Computed values

We ran r2SCAN+rVV10 on C₂₅H₃₁O₂Rh [P1, triclinic] and found that its average partial charge on rhodium by Bader partitioning is 0.72 e, its average partial charge on hydrogen by Bader partitioning is 0.02 e, its average partial charge on carbon by Bader partitioning is 0.04 e and its average partial charge on oxygen by Bader partitioning is -1.18 e.
We ran r2SCAN on Cu3 Ni1 Y2 [Pmm2, orthorhombic] and found that its real dielectric function ε1(633 nm) is -7.8 and its ε″(633 nm) is 14.
When Cu2 Ni1 O2 Se2 Sr2 [I4/mmm, tetragonal] is calculated with PBEsol, the D(E) averaged from about 0.2 eV below to about 0.2 eV above EF is 0.501 states/eV per atom, the spin polarization around the Fermi energy is -27.16 % and the highest spin moment of any atom is 0.166 μ_B. When it is measured, the ordered moment is 1.31 μB (for Ni, 5 K, powder neutron diffraction).
We ran r2SCAN on Ge2 Pd3 Sr1 [Imma, orthorhombic] and found that its formation energy per atom is -0.69 eV/atom.
We ran r2SCAN on Au1 Ca4 Ir1 [C2/c, monoclinic] and found that its elastic constant C46 is 4.2 GPa.
We ran r2SCAN on CaRh3B2 [P6/mmm] and found that its unscreened intraband plasma energy is 3.82 eV, its smallest principal value of unscreened ħω_p is 3.40 eV, its energy of the lowest-lying plasmon is 10.17 eV, its negative of the ratio of the real to the imaginary part of the permittivity at 633 nm is 0.04, its solar absorptance of an opaque sample is 48 % and its daylight transmittance of a 10 nm film is 30 %.
When hole-type charge carriers in Ga2 Se5 [I4/m, tetragonal] is calculated with HSE06 + spin-orbit coupling, the S (300 K, doping 1e+18 cm⁻³) is 663 uV/K, the S (300 K, doping 1e+19 cm⁻³) is 465 uV/K, the S (300 K, doping 1e+20 cm⁻³) is 271 uV/K and the S (300 K, doping 1e+21 cm⁻³) is 92 uV/K.
We ran r2SCAN on the complex formed by a titanium-for-hafnium substitution and a zirconium-for-hafnium substitution in baddeleyite-type HfO₂ and found that its E(-/0) - E_VBM is 3.31 eV and its E(2-/-) - E_VBM is 4.40 eV.
When Cd3ZnSe4 [R3m] is calculated with r2SCAN, the average volume per atom is 27.3 Å³ per atom.
When Cu2 Se1 Sn1 Te3 Zn1 [P1, triclinic] is calculated with r2SCAN, the bulk modulus B is 54 GPa.
When the (101) C1 Sb2 Ti6 surface [Fm-3m, cubic] (4.8 Å thick layer) is calculated with BEEF-vdW, the D(E) averaged from about 0.2 eV below to about 0.2 eV above EF is 1.323 states/eV per atom.
When Cd1 Mg1 O7 Zn5 [R3m, rhombohedral] is calculated with PBEsol, the calculated energy gap is 0.42 eV.
We ran r2SCAN with HSE06 band edges on an oxygen-for-arsenic substitution in chalcopyrite ZnSiAs₂ [I-42d, tetragonal] (in the growth regime where the defect forms most readily) and found that its midgap formation energy is 2.52 eV.
We ran r2SCAN on Al1 Ca1 F1 O4 Sr2 [Fmmm, orthorhombic] and found that its √⟨u_a²⟩ of Sr at 298 K is 0.079 Å, its rms displacement of Sr along the b axis at 298 K is 0.083 Å, its 298 K rms displacement ⟨u_c²⟩^(1/2) of strontium atoms is 0.079 Å, its √⟨u_a²⟩ of Ca at 298 K is 0.072 Å, its rms displacement of Ca along the b axis at 298 K is 0.085 Å and its 298 K rms displacement ⟨u_c²⟩^(1/2) of calcium atoms is 0.082 Å.
We ran vdW-DF2 on uvarovite garnet Ca₃Cr₂Si₃O₁₂ (remark: in its own antiferromagnetic order) and found that its net magnetic moment μ is 0.00 Bohr magnetons per atom.
When Ge1 La1 Ru1 Si1 [P2₁/m, monoclinic] is calculated with r2SCAN, the calculated energy gap is 0.00 eV.